First-principles data

Heusler Co2TiAl (Fm-3m) by PBEsol -> max. atomic moment 0.57 Bohr magnetons, saturation magnetization 0.24 T, magnitude of the spin polarization at the Fermi level 69 %, energy of the lowest non-ferromagnetic order relative to the ferromagnetic state 9 meV per magnetic atom; vs expt.: ordered moment 0.35 μB (for Co), saturation moment per atom 0.185 μB (L2_1 Heusler)
cubic Gd3Ni6Al2 (Im-3m) by r²SCAN -> max. atomic moment 7.10 Bohr magnetons, saturation magnetization 1.48 T, magnitude of the spin polarization at the Fermi level 32 %, energy of the lowest non-ferromagnetic order relative to the ferromagnetic state 9 meV per magnetic atom
tetragonal Co3Rh4Sb (P4/mmm) by r²SCAN -> max. atomic moment 2.37 Bohr magnetons, saturation magnetization 0.36 T, magnitude of the spin polarization at the Fermi level 40 %, energy of the lowest non-ferromagnetic order relative to the ferromagnetic state -14.7 meV per magnetic atom
trigonal BiRuTcO6 (P312) by r²SCAN -> max. atomic moment 1.48 Bohr magnetons, saturation magnetization 0.00 T, energy of the lowest non-ferromagnetic order relative to the ferromagnetic state -183 meV per magnetic atom
orthorhombic CdMnGeO4 (Pnma) by r2SCAN+U+rVV10 -> max. atomic moment 4.18 Bohr magnetons, saturation magnetization 0.00 T, energy of the lowest non-ferromagnetic order relative to the ferromagnetic state -8.8 meV per magnetic atom
Mn5Co3 (Cmmm) by r²SCAN -> max. atomic moment 3.41 Bohr magnetons, saturation magnetization 1.67 T, magnitude of the spin polarization at the Fermi level 87 %
MnWSiS6 (P21/m) by r2SCAN+rVV10 -> max. atomic moment 2.83 Bohr magnetons, saturation magnetization 0.00 T, energy of the lowest non-ferromagnetic order relative to the ferromagnetic state -25 meV per magnetic atom
tetragonal Ta4CoSi (P4/nbm) by r²SCAN (remark: the magnetic order is undecided) -> max. atomic moment 0.45 Bohr magnetons, saturation magnetization 0.00 T, magnitude of the spin polarization at the Fermi level 0.00 %, energy of the lowest non-ferromagnetic order relative to the ferromagnetic state -1 meV per magnetic atom
triclinic BeTi11O20 (P-1) by r2SCAN+U -> max. atomic moment 0.65 Bohr magnetons, saturation magnetization 0.00 T, energy of the lowest non-ferromagnetic order relative to the ferromagnetic state -24 meV per magnetic atom
monoclinic Co2Ge3SbO12 (P2_1) by r2SCAN+U -> max. atomic moment 0.86 Bohr magnetons, saturation magnetization 0.00 T, energy of the lowest non-ferromagnetic order relative to the ferromagnetic state -7 meV per magnetic atom
tetragonal MgMn4Ge3 (P4mm) by r²SCAN -> max. atomic moment 4.03 Bohr magnetons, saturation magnetization 0.02 T, magnitude of the spin polarization at the Fermi level 16 %, energy of the lowest non-ferromagnetic order relative to the ferromagnetic state -94 meV per magnetic atom
monoclinic NaCrO(AsO4) (C2/c) by r2SCANh (remark: the magnetic order is undecided) -> max. atomic moment 1.76 Bohr magnetons, saturation magnetization 0.26 T
hexagonal CoNb3S6 (P6_322) by r2SCAN+rVV10 -> max. atomic moment 2.06 Bohr magnetons, saturation magnetization 0.00 T, magnitude of the spin polarization at the Fermi level 0.00 %, energy of the lowest non-ferromagnetic order relative to the ferromagnetic state -386 meV per magnetic atom; vs expt.: ordered moment 1.96 μB (single crystal, for Co, single-crystal neutron diffraction)
BaFe2As2 (I4/mmm) by r²SCAN -> max. atomic moment 2.91 Bohr magnetons, saturation magnetization 0.00 T, magnitude of the spin polarization at the Fermi level 0.00 %, energy of the lowest non-ferromagnetic order relative to the ferromagnetic state -279 meV per magnetic atom; vs expt.: ordered moment 0.87 μB (for Fe)
tetragonal Mo2Ge3 (P-4c2) by r²SCAN (remark: the magnetic order is undecided) -> max. atomic moment 0.41 Bohr magnetons, saturation magnetization 0.00 T, magnitude of the spin polarization at the Fermi level 0.00 %, energy of the lowest non-ferromagnetic order relative to the ferromagnetic state -0.3 meV per magnetic atom
orthorhombic CsMn2SbBr2 (Cmcm) by r²SCAN -> max. atomic moment 4.18 Bohr magnetons, saturation magnetization 0.00 T, energy of the lowest non-ferromagnetic order relative to the ferromagnetic state -284.2 meV per magnetic atom